Q: What does DFT (r2SCAN) give for BaAgZnF7 (space group P21/c)?
A: The average volume of silver atoms by Bader partitioning is 12.3 Å3, the average volume of barium atoms by Bader partitioning is 23.7 Å3, the average volume of zinc atoms by Bader partitioning is 8.5 Å3 and the average volume of fluorine atoms by Bader partitioning is 13.4 Å3.

Q: What does DFT (r2SCAN) give for KNaS (space group P63/mmc)?
A: The formation energy is -1.25 eV atom⁻¹.

Task: estimate the DFT (r2SCAN) result for the (100) surface of Fe8Si (space group I4/mmm) (10.9 Å film).
Answer: net magnetic moment μ 2.26 μB/atom

Q: What does DFT (r2SCAN) give for BaB<sub>2</sub>Se<sub>6</sub> (space group Cmce)?
A: The ratio of bulk modulus to shear modulus is 2.15, the longitudinal elastic wave velocity (v<sub>l</sub>) is 3.00 km s⁻¹, the transverse acoustic velocity is 1.61 km s⁻¹, the mean sound velocity v<sub>m</sub> is 1.80 km s⁻¹, the θ<sub>Debye</sub> is 181 K and the minimum lattice thermal conductivity κ<sub>min</sub> is 0.40 W/(m K).

Q: What does DFT (r2SCAN) give for Ba<sub>7</sub>SnB<sub>6</sub>O<sub>18</sub> (space group R-3)?
A: The m<sub>e</sub>* is 0.72 m_0.

Q: What does r²SCAN+rVV10 give for Sb<sub>2</sub>Se<sub>3</sub> (101) with a Cu<sub>3</sub>TaS<sub>4</sub> (110) overlayer?
A: The minimum distance across the interface d<sub>min</sub> is 2.27 Å.

Task: estimate the DFT (r2SCAN) result for Gd3Sb5O12 (space group I-43m).
Answer: average self-force constant of Gd 216 N/m, average self-force constant of Sb 309 N/m and average self-force constant of O 179 N/m

Task: estimate the r²SCAN+rVV10 result for Sn<sub>24</sub>Ga<sub>22</sub>Te<sub>54</sub> glass (at.%) (remark: a learned potential made the glass).
Answer: mass density ρ<sub>m</sub> 5.66 g/cm^3

Q: What does DFT (r2SCAN) give for NaLiPo (space group P4/nmm)?
A: The r²SCAN bandgap excluding SOC is 1.93 eV.

Task: estimate the DFT (PBEsol) result for Bi<sub>4</sub>Rh<sub>3</sub>CoP<sub>4</sub> (space group P1) (ε<sub>biax</sub> = -2% in the (100) plane) (remark: doubtful: the average over energy may be far from the value at the Fermi level itself, and can even change the other way).
Answer: electronic density of states near the Fermi level (within about 0.4 eV) 0.230 states/eV per atom

Task: estimate the DFT (r2SCAN) result for OsSr<sub>2</sub>O<sub>5</sub> (space group Pnma).
Answer: valence-band separation E<sub>v1</sub> − E<sub>v2</sub> within the VBM spin channel 0.00 eV

Q: What does DFT (r2SCAN) give for Tl<sub>2</sub>Mg(SeO<sub>4</sub>)<sub>2</sub>·6H<sub>2</sub>O (space group P2<sub>1</sub>/c)?
A: The calculated energy band gap is 4.58 eV.

Task: estimate the hybrid DFT (HSE06) result for AuKRbP (space group P2<sub>1</sub>/m).
Answer: formation energy -0.49 eV atom⁻¹

Q: What does DFT (r2SCAN) give for AuTh<sub>2</sub>Si<sub>3</sub> (space group P-6m2)?
A: The asymmetry parameter η of the Th EFG tensor is 0.00.

Task: estimate the DFT (r2SCAN) result for Bi<sub>3</sub>Pd<sub>12</sub>Y (space group P4/mmm).
Answer: color coordinate L* 83, CIE 1976 a* coordinate -1, yellowness (b*) 3 and C* 3

Task: estimate the BEEF-vdW result for Pt<sub>3</sub>Ba<sub>2</sub> (space group R-3m).
Answer: average volume per atom 29.7 A^3/atom

Q: What does r²SCAN shifted to the HSE06 gap give for Zn<sub>2</sub>HgTl<sub>3</sub>F<sub>9</sub> (space group P-3m1)?
A: The RI (long-wavelength limit) is 1.84, the electronic part of the relative permittivity (ε<sub>el</sub>) is 3.37, the RI at 589 nm is 1.88, the long-wavelength Δn is 0.002, the double refraction for 589 nm light is 0.003 and the Abbe's number is 29.

Task: estimate the r²SCAN + SOC result for n-type conduction in alpha-quartz-type boron phosphate.
Answer: maximum S²σ/τ at 300 K 3.1 ×10¹⁰ W/(m K² s), maximum S²σ/τ at 600 K 8.5 ×10¹⁰ W/(m K² s) and maximum S²σ/τ at 900 K 15 ×10¹⁰ W/(m K² s)

Q: What does DFT (r2SCAN) give for niobium digermanide (space group I4/mmm)?
A: The wavelength at the reflectance minimum is 630 nm and the reflectance R(λ<sub>dip</sub>) is 52 %.

Task: estimate the DFT (r2SCAN) result for TlAu<sub>2</sub>Cs<sub>2</sub> (space group C2/c).
Answer: formation energy -0.28 eV atom⁻¹

Task: estimate the DFT (PBEsol) result for Pb<sub>3</sub>SnK<sub>4</sub>Br<sub>12</sub> (space group I4/m).
Answer: calculated energy band gap 1.38 eV

In experiments on ZnO (P63mc), the band gap is 3.37 eV (powder, 10 K, photoluminescence).
Q: What does optB88-vdW give for rock-salt ZnO (space group Fm-3m)?
A: The calculated energy band gap is 0.99 eV.

Q: What does OFR2 give for InRuZrSc (space group P4mm)?
A: The calculated energy band gap is 0.00 eV.

Q: What does DFT (r2SCAN) give for HfZn2Al5 (space group C2/m)?
A: The unscreened plasma energy of the conduction electrons is 5.02 eV, the lowest unscreened intraband plasma energy over electric-field directions is 4.65 eV, the energy of the lowest-lying plasmon is 15.83 eV, the plasmonic quality factor −ε<sub>1</sub>/ε<sub>2</sub> at 633 nm is 0.05, the solar absorptance of an opaque sample is 34 % and the luminous transmittance of a 10 nm thick film is 11 %.